Simulation summary

At the HSE06 level, KNaSn₂F₆ [R3, no. 146] shows a calculated least direct gap of 5.13 eV, a calculated band gap with spin-orbit coupling of 5.07 eV and a calculated least direct gap with spin-orbit coupling of 5.12 eV.
At the HSE06 level, K6AlP3 [P21/m] shows a calculated least direct gap of 1.41 eV and a calculated band gap with spin-orbit coupling of 1.31 eV.
At the HSE06 level, K₂Ca₂Si₂O₇ [P-31m, no. 162] shows a calculated least direct gap of 6.81 eV.
According to r²SCAN+rVV10, Rb2PbZrSe4 [P2/m] has a calculated least direct gap of 0.76 eV and a calculated band gap with spin-orbit coupling of 0.57 eV.
According to HSE06, half-Heusler GdNiBi has a calculated least direct gap of 1.22 eV and a calculated band gap with spin-orbit coupling of 0.27 eV.
At the GW (G0W0 from r²SCAN) level, AgC₆F₅ [Cmcm, no. 63] shows a calculated least direct gap of 5.39 eV, a quasiparticle weight at valence top of 0.79, a quasiparticle weight at conduction bottom of 0.81, a calculated band gap with spin-orbit coupling of 4.81 eV and a calculated least direct gap with spin-orbit coupling of 5.37 eV.
According to HSE06, BaP [P-62m, no. 189] has a calculated least direct gap of 1.30 eV.
At the r²SCAN+rVV10 level, RbGeI₃ [Pm-3m, no. 221] shows a calculated least direct gap of 0.38 eV and a calculated band gap with spin-orbit coupling of 0.17 eV.
According to r²SCAN, B1 AlN has a calculated least direct gap of 6.53 eV. In experiments on AlN (F-43m), the smallest direct gap is 5.93 eV (film, spectroscopic ellipsometry).
According to r²SCAN+rVV10, FrBaPSe₄ [P2₁/m, no. 11] has a calculated least direct gap of 1.68 eV, a calculated band gap with spin-orbit coupling of 1.65 eV and a calculated least direct gap with spin-orbit coupling of 1.68 eV.
At the HSE06 level, KVOF₄ [P2₁/c, no. 14] shows a calculated least direct gap of 5.44 eV and a calculated band gap with spin-orbit coupling of 5.44 eV.
At the r²SCANh level, rutile MgF2 [P42/mnm] (on the r2SCAN structure) shows a calculated least direct gap of 9.16 eV. In the lab, MgF2 (P42/mnm) shows a band gap of 12.0 eV.
According to HSE06, Na3PdGa3O8 [R-3m] has a calculated least direct gap of 3.99 eV and a calculated band gap with spin-orbit coupling of 3.51 eV.
According to HSE06, chalcopyrite BeSiAs2 [I-42d] has a calculated least direct gap of 1.65 eV, a density of 4.12 g/cm³ and an energy above competing phases of -111 meV/atom.
At the HSE06 level, K₂HgSnPo₄ [I-42m, no. 121] shows a calculated least direct gap of 0.79 eV and a calculated band gap with spin-orbit coupling of 0.00 eV.
At the HSE06 level, C₇H₄O₂SZn [C2/c, no. 15] shows a calculated least direct gap of 3.71 eV and a calculated band gap with spin-orbit coupling of 3.71 eV.
At the HSE06 level, Ca₂Si [Fm-3m, no. 225] shows a calculated least direct gap of 1.06 eV and a calculated band gap with spin-orbit coupling of 1.02 eV. When Ca2Si (Pnma) is measured, the band gap is 0.9 eV (298 K) and the band gap is 0.9 eV (298 K, from conductivity slope or optical absorption edge, not stated which).
According to HSE06, SmTbCF₂ [P3m1, no. 156] (remark: 4f levels left out) has a calculated least direct gap of 1.88 eV.
At the HSE06 level, RbSH [R3m, no. 160] shows a calculated least direct gap of 4.30 eV and a calculated band gap with spin-orbit coupling of 4.26 eV.
According to GW (G0W0 from r²SCAN), V₂Si₂O₇ [P-1, no. 2] has a calculated least direct gap of 2.60 eV, a calculated band gap with spin-orbit coupling of 2.59 eV, a quasiparticle weight at valence top of 0.70 and a quasiparticle weight at conduction bottom of 0.68.
According to HSE06, CH₃NH₃SnBr₃ [Pm, no. 6] has a calculated least direct gap of 1.27 eV, a calculated band gap with spin-orbit coupling of 1.00 eV and a calculated least direct gap with spin-orbit coupling of 1.00 eV.
At the HSE06 level, Ag₃UI₂Br₆ [C2/m, no. 12] shows a calculated least direct gap of 1.52 eV.
At the HSE06 level, C7H12O4 [P-1] shows a calculated least direct gap of 5.65 eV and a calculated band gap with spin-orbit coupling of 5.58 eV.
At the r²SCAN level, CsCuF6 [R-3m] shows a calculated least direct gap of 1.28 eV.